| formula | space group | method | result | observed |
|---|---|---|---|---|
| PdTe<sub>2</sub> | No. 64 | r2SCAN+rVV10 | main component V<sub>zz</sub> of the EFG tensor at Pd 2.20 ×10²¹ V/m²; asymmetry parameter of the electric field gradient at Pd 0.72; absolute value of the nuclear quadrupole coupling constant of palladium 35.1 MHz; position of the highest-frequency peak in the palladium NQR spectrum 9.73 MHz; main component V<sub>zz</sub> of the EFG tensor at Te -11.4 ×10²¹ V/m²; asymmetry parameter of the electric field gradient at Te 0.96 | - |
| ReCl<sub>3</sub> | No. 166 | BEEF-vdW | cell volume per atom 27.9 A^3/atom | volume 26.13 Å³/atom (diffraction) |
| Ta3W(PO4)6 | R3 | r2SCAN+U | rigidity modulus 41.2 GPa; E-modulus 102 GPa; Poisson's ratio 0.23; crystal density 4.43 g cm⁻³; bulk modulus B 62.1 GPa; universal anisotropy index A^U 1.5 | - |
| defect stannite In<sub>2</sub>ZnSe<sub>4</sub> | - | r2SCAN+rVV10 | electron effective mass 0.15 m_e | - |